Calculations on Ca2TaNO3 (Cmcm, no. 63) (on the lattice of Sr2TaNO3) with PBEsol (remark: without LO-TO splitting) yield an ω_max(Γ) of 989 cm-1.
With r²SCAN, we obtain for Cs2RbIrO6 (Fm-3m, no. 225) (remark: without LO-TO splitting) an ω_max(Γ) of 781 cm-1.
With PBEsol, we obtain for W2ZnO4 (Fd-3m) (-0.75% biaxial strain in the (111) plane) (remark: without LO-TO splitting) an ω_max(Γ) of 756 cm-1.
With PBEsol, we obtain for In5Ga2P5As2 (R3m) (+0.75% biaxial strain in the (0001) plane) (remark: without LO-TO splitting) an ω_max(Γ) of 356 cm-1.
Calculations on In2SnTeO8 (Cmmm, no. 65) with r²SCAN (remark: without LO-TO splitting) yield an ω_max(Γ) of 759 cm-1.
Calculations on Tl3TeBr (C2/m, no. 12) (+1.5% biaxial strain in the (100) plane) with PBEsol (remark: without LO-TO splitting) yield an ω_max(Γ) of 104 cm-1.
With MACE-MPA-0 (machine-learned potential), we obtain for Zn2V3MnO8 (R-3m) (remark: without LO-TO splitting) an ω_max(Γ) of 577 cm-1.
With PBEsol, we obtain for Na2Al2S3Te (C2, no. 5) (remark: without LO-TO splitting) an ω_max(Γ) of 439 cm-1.
Calculations on LiSrSb (P4/nmm, no. 129) with PET-MAD-S 1.6 (machine-learned potential) (remark: without LO-TO splitting) yield an ω_max(Γ) of 352 cm-1.
With PET-OMAD-S (machine-learned potential), we obtain for monoclinic tungsten diphosphide (remark: without LO-TO splitting) an ω_max(Γ) of 471 cm-1. Measurements on it find a highest zone-centre phonon of 508 cm⁻¹ (single crystal, Raman scattering).
Calculations on SiO2 (Ia-3d) (-0.75% biaxial strain in the (111) plane) with r²SCAN (remark: without LO-TO splitting) yield an ω_max(Γ) of 1227 cm-1. As measured, unstrained SiO2 (rutile (stishovite), P42/mnm) has a highest zone-centre phonon of 967 cm⁻¹ (Raman scattering).
With r2SCAN+rVV10, we obtain for H3O2 (C2/c, no. 15) (remark: without LO-TO splitting) an ω_max(Γ) of 3431 cm-1.
With SevenNet-l3i5 (machine-learned potential), we obtain for Ag4TeSe5 (I4/m, no. 87) (remark: without LO-TO splitting) an ω_max(Γ) of 139 cm-1.
With r²SCAN, we obtain for ZnP (P-1, no. 2) (remark: without LO-TO splitting) an ω_max(Γ) of 422 cm-1.
With PBEsol, we obtain for PdCuAl2 (P4/mmm) (remark: without LO-TO splitting) an ω_max(Γ) of 316 cm-1.
Calculations on BaCoS2O8 (C2/m, no. 12) with HISS (remark: without LO-TO splitting) yield an ω_max(Γ) of 1299 cm-1.